Simulation summary

1. Ge2TeSe (Pmc21), at 300 K: r²SCAN+rVV10 lattice thermal conductivity (a) 2.9 W/(m K), lattice thermal conductivity (b) 2.0 W/(m K), lattice thermal conductivity (c) 0.98 W/(m K) [expt.: Ge2TeSe (alloy, R3m): thermal conductivity = 1 W/(m K) (300 K, less the electrons' part)]
2. MgSn(BO3)2 (R-3), at 600 K: r²SCAN lattice thermal conductivity 7.4 W/(m K), isotopically pure lattice thermal conductivity 7.7 W/(m K), lattice thermal conductivity in 100 nm grains 5.5 W/(m K), lattice thermal diffusivity 2.0 mm²/s, isochoric heat capacity 3.63 MJ/(m³ K), heat capacity weighted anharmonic linewidth percent of frequency 1.8
3. corundum-type In2O3 (R-3c), at 300 K: r²SCAN lattice thermal conductivity (a) 16 W/(m K), lattice thermal conductivity (b) 16 W/(m K), lattice thermal conductivity (c) 16 W/(m K) [expt.: In2O3 (Ia-3): thermal conductivity = 10 W/(m K) (300 K)]
4. Cu2ZnSiTe2Se2 (Fmm2), at 600 K: r²SCAN lattice thermal conductivity (a) 2.4 W/(m K), lattice thermal conductivity (b) 2.7 W/(m K), lattice thermal conductivity (c) 2.3 W/(m K)
5. PbNiF6 (R-3), at 300 K: r²SCAN+U lattice thermal conductivity 5.3 W/(m K), isotopically pure lattice thermal conductivity 5.3 W/(m K), lattice thermal conductivity in 100 nm grains 3.8 W/(m K), lattice thermal diffusivity 2.0 mm²/s, isochoric heat capacity 2.64 MJ/(m³ K), heat capacity weighted anharmonic linewidth percent of frequency 3.3
6. ZnSn(BO3)2 (R-3), at 600 K: r²SCAN lattice thermal conductivity 4.9 W/(m K), isotopically pure lattice thermal conductivity 5.1 W/(m K), lattice thermal conductivity in 100 nm grains 3.9 W/(m K), lattice thermal diffusivity 1.4 mm²/s, isochoric heat capacity 3.63 MJ/(m³ K), heat capacity weighted anharmonic linewidth percent of frequency 2.5
7. LiCu2SbS4 (I-42m), at 300 K: r²SCAN lattice thermal conductivity (a) 4.7 W/(m K), lattice thermal conductivity (b) 4.7 W/(m K), lattice thermal conductivity (c) 4.9 W/(m K)
8. NaYbSiO4 (Pnma), at 600 K: r²SCAN lattice thermal conductivity (a) 2.4 W/(m K), lattice thermal conductivity (b) 3.2 W/(m K), lattice thermal conductivity (c) 2.6 W/(m K)
9. Cu2CdSiSe4 (Pmn21), at 300 K: r²SCAN lattice thermal conductivity 2.9 W/(m K), isotopically pure lattice thermal conductivity 2.9 W/(m K), lattice thermal conductivity in 100 nm grains 1.3 W/(m K), lattice thermal diffusivity 1.7 mm²/s, isochoric heat capacity 1.73 MJ/(m³ K), heat capacity weighted anharmonic linewidth percent of frequency 3.4
10. DyBi2O4Br (P4/mmm), at 300 K: r²SCAN lattice thermal conductivity (a) 9.8 W/(m K), lattice thermal conductivity (b) 9.8 W/(m K), lattice thermal conductivity (c) 1.5 W/(m K)
11. Ta4Rh5Sb5 (I-4), at 600 K: r²SCAN lattice thermal conductivity (a) 5.7 W/(m K), lattice thermal conductivity (b) 5.7 W/(m K), lattice thermal conductivity (c) 5.9 W/(m K)
12. Bi2OSe2 (Cmc2_1), at 300 K: r²SCAN+rVV10 lattice thermal conductivity 0.91 W/(m K), isotopically pure lattice thermal conductivity 0.92 W/(m K), lattice thermal conductivity in 100 nm grains 0.76 W/(m K), lattice thermal diffusivity 0.57 mm²/s, isochoric heat capacity 1.60 MJ/(m³ K), heat capacity weighted anharmonic linewidth percent of frequency 5.8
13. Y2CSe (R-3m), at 300 K: r²SCAN lattice thermal conductivity (a) 9.5 W/(m K), lattice thermal conductivity (b) 9.5 W/(m K), lattice thermal conductivity (c) 9.8 W/(m K)
14. Mg2ZnBN3 (P6_3/mmc), at 300 K: r²SCAN lattice thermal conductivity 32 W/(m K), isotopically pure lattice thermal conductivity 35 W/(m K), lattice thermal conductivity in 100 nm grains 18 W/(m K), lattice thermal diffusivity 13 mm²/s, isochoric heat capacity 2.39 MJ/(m³ K), heat capacity weighted anharmonic linewidth percent of frequency 0.56
15. cesium neodymium oxide CsNdO2 (P6_3/mmc), at 600 K: r²SCAN lattice thermal conductivity 2.6 W/(m K), isotopically pure lattice thermal conductivity 2.6 W/(m K), lattice thermal conductivity in 100 nm grains 2.2 W/(m K), lattice thermal diffusivity 1.3 mm²/s, isochoric heat capacity 1.99 MJ/(m³ K), heat capacity weighted anharmonic linewidth percent of frequency 6.3
16. Ca2NbO3N (Cmc21), at 600 K: r²SCAN lattice thermal conductivity 4.1 W/(m K), isotopically pure lattice thermal conductivity 4.1 W/(m K), lattice thermal conductivity in 100 nm grains 3.2 W/(m K), lattice thermal diffusivity 1.5 mm²/s, isochoric heat capacity 2.73 MJ/(m³ K), heat capacity weighted anharmonic linewidth percent of frequency 4.0
17. Pd3(AsO4)2 (P-1), at 300 K: r²SCAN lattice thermal conductivity 10 W/(m K), isotopically pure lattice thermal conductivity 10 W/(m K), lattice thermal conductivity in 100 nm grains 5.8 W/(m K), lattice thermal diffusivity 4.7 mm²/s, isochoric heat capacity 2.15 MJ/(m³ K), heat capacity weighted anharmonic linewidth percent of frequency 1.6
18. Yb4OCl6 (P63mc), at 300 K: r²SCAN lattice thermal conductivity 0.57 W/(m K), isotopically pure lattice thermal conductivity 0.58 W/(m K), lattice thermal conductivity in 100 nm grains 0.49 W/(m K), lattice thermal diffusivity 0.32 mm²/s, isochoric heat capacity 1.77 MJ/(m³ K), heat capacity weighted anharmonic linewidth percent of frequency 7.2
19. Ca2ScVO6 (P21/c), at 300 K: r²SCAN lattice thermal conductivity (a) 3.3 W/(m K), lattice thermal conductivity (b) 3.1 W/(m K), lattice thermal conductivity (c) 3.3 W/(m K)
20. iron zirconium chloride FeZr6Cl14 (Cmce), at 600 K: r²SCAN+rVV10 lattice thermal conductivity 0.82 W/(m K), isotopically pure lattice thermal conductivity 0.82 W/(m K), lattice thermal conductivity in 100 nm grains 0.67 W/(m K), lattice thermal diffusivity 0.52 mm²/s, isochoric heat capacity 1.58 MJ/(m³ K), heat capacity weighted anharmonic linewidth percent of frequency 4.3
21. Sm4Si2O7S3 (I4_1/amd), at 600 K: r²SCAN lattice thermal conductivity (a) 1.1 W/(m K), lattice thermal conductivity (b) 1.1 W/(m K), lattice thermal conductivity (c) 0.85 W/(m K)
22. AlN (P42/mnm), at 300 K: r²SCAN lattice thermal conductivity 250 W/(m K), isotopically pure lattice thermal conductivity 250 W/(m K), lattice thermal conductivity in 100 nm grains 76 W/(m K), lattice thermal diffusivity 110 mm²/s, isochoric heat capacity 2.30 MJ/(m³ K), heat capacity weighted anharmonic linewidth percent of frequency 0.23 [expt.: AlN (P63mc): thermal conductivity = 180 W/(m K) (ceramic, sintered)]
23. MnGeTeO6 (P312), at 300 K: r²SCAN+U lattice thermal conductivity 11 W/(m K), isotopically pure lattice thermal conductivity 11 W/(m K), lattice thermal conductivity in 100 nm grains 6.9 W/(m K), lattice thermal diffusivity 4.0 mm²/s, isochoric heat capacity 2.62 MJ/(m³ K), heat capacity weighted anharmonic linewidth percent of frequency 1.2
24. CsCrCl3 (C2/c), at 300 K: r²SCAN+U+rVV10 lattice thermal conductivity (a) 0.65 W/(m K), lattice thermal conductivity (b) 0.58 W/(m K), lattice thermal conductivity (c) 1.2 W/(m K)
25. NaPrO2 (I41/amd), at 600 K: r²SCAN lattice thermal conductivity (a) 2.9 W/(m K), lattice thermal conductivity (b) 2.9 W/(m K), lattice thermal conductivity (c) 2.8 W/(m K)
26. copper indium tin sulfide CuIn4SnS8 (R3m), at 300 K: r²SCAN (remark: metallic, and in good metals electrons carry most of the heat; the lattice part leaves out scattering by electrons, so may be too high) lattice thermal conductivity (a) 2.3 W/(m K), lattice thermal conductivity (b) 2.3 W/(m K), lattice thermal conductivity (c) 2.0 W/(m K)
27. Sr2SnO(PO4)2 (C2/c), at 300 K: r²SCAN lattice thermal conductivity (a) 2.0 W/(m K), lattice thermal conductivity (b) 1.5 W/(m K), lattice thermal conductivity (c) 1.8 W/(m K)
28. Zn2Ge2AsP3 (C2), at 300 K: r²SCAN lattice thermal conductivity (a) 28 W/(m K), lattice thermal conductivity (b) 26 W/(m K), lattice thermal conductivity (c) 30 W/(m K)
29. NaSi2N3 (Cmc2_1), at 600 K: r²SCAN lattice thermal conductivity 17 W/(m K), isotopically pure lattice thermal conductivity 17 W/(m K), lattice thermal conductivity in 100 nm grains 10 W/(m K), lattice thermal diffusivity 5.2 mm²/s, isochoric heat capacity 3.35 MJ/(m³ K), heat capacity weighted anharmonic linewidth percent of frequency 1.3
30. wurtzite GaP, at 300 K: r²SCAN lattice thermal conductivity 110 W/(m K), isotopically pure lattice thermal conductivity 120 W/(m K), lattice thermal conductivity in 100 nm grains 21 W/(m K), lattice thermal diffusivity 61 mm²/s, isochoric heat capacity 1.78 MJ/(m³ K), heat capacity weighted anharmonic linewidth percent of frequency 0.58 [expt.: GaP (F-43m): thermal conductivity = 75.2 W/(m K) (300 K)]
31. Al2SbP (I-42d), at 600 K: r²SCAN+rVV10 lattice thermal conductivity 14 W/(m K), isotopically pure lattice thermal conductivity 14 W/(m K), lattice thermal conductivity in 100 nm grains 5.1 W/(m K), lattice thermal diffusivity 8.3 mm²/s, isochoric heat capacity 1.64 MJ/(m³ K), heat capacity weighted anharmonic linewidth percent of frequency 1.0
32. ZnRu2O6 (P321), at 600 K: r²SCAN lattice thermal conductivity (a) 4.9 W/(m K), lattice thermal conductivity (b) 4.9 W/(m K), lattice thermal conductivity (c) 5.8 W/(m K)